Computed values

Compound & Symmetry & System & Theory & Remark & Result & experiment \\
\hline
LaRh$_4$Si$_4$ & I4/m & - & r2SCAN & - & volume 17.1 Å³ per atom & - \\
PdScSn & P-62m & - & r2SCAN & - & states at the Fermi level 0.28 per eV per atom & - \\
In$_3$La$_2$Sn$_3$ & Pmmm & - & r2SCAN & - & density 7.42 g/cm³; energy above competing phases 0 meV/atom; cohesive energy 3.70 eV/atom; states at Fermi level 0.49 per eV per atom & - \\
Cu$_2$FeNi$_5$ & I4/mmm & - & r2SCAN with spin–orbit coupling & - & magnetic anisotropy constant -0.55 MJ/m³; magnetic anisotropy energy -0.050 meV per magnetic atom; spin magnetisation 0.84 T & - \\
BaCuLaSe$_3$ & Cmcm & - & r2SCAN+rVV10 & - & quadrupole coupling size (La) 13.8 MHz; highest NQR line (La) 2.91 MHz; field gradient Vzz (Cu) -1.53 ×10²¹ V/m²; field gradient's asymmetry (Cu) 0.27; quadrupole coupling size (Cu) 8.15 MHz; highest NQR line (Cu) 4.13 MHz & - \\
6H-F$_3$RbZn & - & hole-type charge carriers & HSE06 with spin–orbit coupling & The holes are so heavy that they may hop rather than move in bands, which the calculation assumes & highest power factor over relaxation time (300 K) 20 ×10¹⁰ W/(m K² s); highest power factor over relaxation time (600 K) 23 ×10¹⁰ W/(m K² s); highest power factor over relaxation time (900 K) 23 ×10¹⁰ W/(m K² s) & - \\
NiAs-type AlAs & P63/mmc & +2% uniaxial strain along [0001] & PET-OMat-S (machine-learned potential) & without LO-TO splitting & highest zone-center phonon 299 cm⁻¹ & unstrained AlAs (zinc blende, F-43m): highest zone-centre phonon = 363 cm⁻¹ (Raman) \\
LaNi2Rh3 & P6/mmm & (10-10) surface, ending in Ni over 2 Rh & r2SCAN & - & work function 5.23 eV & - \\